DFT (LDA) predicts that AlB2-type scandium diboride has a cell volume per atom of 9.6 Å3/atom. As measured, it has a volume of 10.08 Å³/atom (diffraction). rev-vdW-DF2 predicts that Nb1 Ru1 Si1 in F-43m (keeping the VRuSi lattice) has a density of electronic states g(E) within roughly 0.2 eV on either side of the Fermi level of 1.055 states/eV per atom and an avg. Fermi velocity v$_{F}$ of 3.662 10⁵ m/s. r²SCAN+rVV10 gives sodium germanate (Na$_{2}$GeO$_{3}$) in Cmc2$_{1}$ a crystallographic density D$_{x}$ of 3.40 g cm⁻³, a signed distance to the hull of all other phases (positive above) of -51 meV/atom and an atomisation energy per atom of 4.46 eV/atom. When it is measured, the density is 3.31 g/cm³ (orthorhombic). DFT-HSE06 predicts that B2 Ba1 S4 in P4/nbm has a calculated band gap of 3.40 eV.